hexagonal yttrium orthoaluminate by HSE06 → enthalpy of formation -3.4 eV atom⁻¹ [lab value: YAlO3 (perovskite, Pnma): formation enthalpy = -1813.4 kJ/mol, or -3.7589 eV/atom (298 K)]
Al<sub>2</sub>MoO<sub>4</sub>(TeO<sub>3</sub>)<sub>2</sub> (Pnma, No. 62) by r²SCAN → enthalpy of formation -2.1 eV atom⁻¹
Mn2RhPt9 (P4/mmm) by r²SCAN → enthalpy of formation -0.3 eV atom⁻¹
La<sub>3</sub>Y (R-3m, No. 166) by r²SCAN → enthalpy of formation 0.0 eV atom⁻¹
La<sub>2</sub>CuAu<sub>2</sub> (C2/m, No. 12) by r²SCAN → enthalpy of formation -0.7 eV atom⁻¹
Pd<sub>5</sub>AgSi (P4/mmm, No. 123) by r2SCAN+rVV10 → enthalpy of formation -0.3 eV atom⁻¹
fcc neptunium dihydride by r²SCAN → enthalpy of formation -0.6 eV atom⁻¹ [lab value: formation enthalpy = -117.1 kJ/mol]
NaClF (I4/mmm, No. 139) by r²SCAN → enthalpy of formation -1.9 eV atom⁻¹
ZnBeO2 (I-42d) by vdW-DF3-opt2 → enthalpy of formation -2.2 eV atom⁻¹
C<sub>12</sub>H<sub>14</sub>I<sub>2</sub>N<sub>2</sub>Zn (C2/c, No. 15) by r2SCAN+rVV10 → enthalpy of formation -0.1 eV atom⁻¹
CsLiZn<sub>12</sub>Al<sub>2</sub> (P-62m, No. 189) by r2SCAN+rVV10 → enthalpy of formation 0.0 eV atom⁻¹
HfNb<sub>2</sub>Cu (P4/nmm, No. 129) by r²SCAN → enthalpy of formation -0.1 eV atom⁻¹